Task: estimate the r2SCAN result for InZnAg$_{2}$Ca (space group Imm2).
Answer: ε′(633 nm) -18 and imaginary part of the relative permittivity at 633 nm 14

Q: What does r2SCAN+rVV10 give for Zn$_{3}$SrSb$_{3}$ (space group R-3)?
A: The DOS(E$_{F}$) is 0.31 per eV per atom.

Task: estimate the PBEsol result for Sn3Si5GeC3 (space group Cm) (+3% biaxial strain in the (001) plane, other dimensions held) (remark: without LO-TO splitting).
Answer: top zone-centre optical mode 688 cm-1

Task: estimate the r2SCAN result for a Rh$_{2}$Si/AlGaN$_{2}$(000-1) stack.
Answer: interfacial energy σ 2.18 J/m²

Q: What does r2SCAN with HSE06 band edges give for an oxygen-site vacancy in sanmartinite (zinc tungstate) (Wyckoff position 4g (0.28, 0.39, 0.06)) (remark: further charges may be stable)?
A: The charge-state transition level (1-/2-) referenced to the VBM is 4.10 eV and the charge-state transition level (1-/2-) under the CBM is 0.28 eV.

Task: estimate the r2SCAN result for Mg$_{2}$Rb$_{2}$TeO$_{6}$ (space group C2/m).
Answer: effective mass of holes in the b direction 3.5 mₑ, hole effective mass at 10 degrees from the crystallographic a direction 4.7 mₑ and hole effective mass at 10° from the normal to the ab plane 14 mₑ

Task: estimate the r2SCAN result for Ti2Mn4Ga3 (space group C2/m).
Answer: Ti 3d PDOS at E$_{F}$ (states/eV/Ti atom) 0.28, Mn 3d PDOS at E$_{F}$ (states/eV/Mn atom) 0.23, Ga 4s PDOS at E$_{F}$ (states/eV/Ga atom) 0.017 and Ga 4p PDOS at E$_{F}$ (states/eV/Ga atom) 0.13

Task: estimate the r2SCAN+rVV10 result for carbon (space group Fmmm).
Answer: wavelength at the reflectance minimum 450 nm and reflectance R(λ$_{dip}$) 23 %

Task: estimate the HSE06 result for a bromine substitutional on selenium in RuBiSe (space group P2$_{1}$/c) (remark: further charges may be stable).
Answer: charge-state transition level (1+/0) referenced to the VBM 0.94 eV and charge-state transition level (1+/0) under the CBM 0.00 eV

Q: What does r2SCAN give for Ir$_{2}$La$_{2}$Ca (space group P4/mbm)?
A: The ρλ product along the least favorable axis is 53.0 ×10⁻¹⁶ Ω m².

Measurements on NaMgF3 (Pnma) find a volume of 11.15 Å³/atom (50 K, diffraction).
Q: What does HSE06 give for sodium magnesium fluoride (space group Pnma)?
A: The average volume per atom is 11.3 A^3/atom.

Q: What does HSE06 give for a strontium substitutional on silver in AuAgO$_{2}$ (space group P2$_{1}$/c)?
A: The charge-state transition level (1+/0) referenced to the VBM is 1.73 eV and the charge-state transition level (1+/0) under the CBM is 0.08 eV.